DFT results

gamma′-WCo3
functional: DFT (r2SCAN)
unscreened Drude plasma energy: 3.52 eV
lowest volume plasmon energy Ep: 10.57 eV
percentage of solar radiation absorbed by an opaque slab: 34 %
visible light transmittance of a 10 nm film: 7 %
average interband contribution to Im(ε) in the 800–2500 nm range: 43

zinc monoselenide (ZnSe) (R3m)
functional: DFT (r2SCAN)
no: 2.511
n (E ∥ c): 2.526
observed: ZnSe (F-43m): refractive index 2.4 (infrared), refractive index 2.6138 (polycrystal, at 600 nm, 293 K)

KCaTmBr6 (P-31c)
functional: r²SCAN+rVV10
Vzz(K): 0.00 ×10²¹ V/m²
Vzz(Ca): 0.28 ×10²¹ V/m²
asymmetry parameter of the electric field gradient at Ca: 0.00
magnitude of the Ca quadrupole coupling constant: 0.281 MHz
highest Ca NQR frequency: 0.060 MHz
Vzz(Br): -8.24 ×10²¹ V/m²

Pb2FePaO8 (Cmmm)
functional: hybrid DFT (HSE06)
computed energy band gap: 2.15 eV

CaClI (C2/m)
functional: PBE0
computed minimum direct band gap: 6.291 eV

C12H8CuN8NiO4 (C2/c)
functional: r²SCAN+rVV10
rigidity modulus: 11.1 GPa
Young modulus: 28.6 GPa
Poisson's ratio: 0.29
ρ_calc: 1.79 g/cm^3
bulk modulus (K): 12.5 GPa
AU: 9.8

HfZr2Ti3Nb3Ga3 (Cmm2)
functional: rVV10
electronic density of states near the Fermi level (within about 0.4 eV): 1.085 states/eV per atom

Rb2CuVS4 (Fddd), using the r2SCAN-rVV10 relaxed structure
functional: evGW0
computed energy band gap: 2.88 eV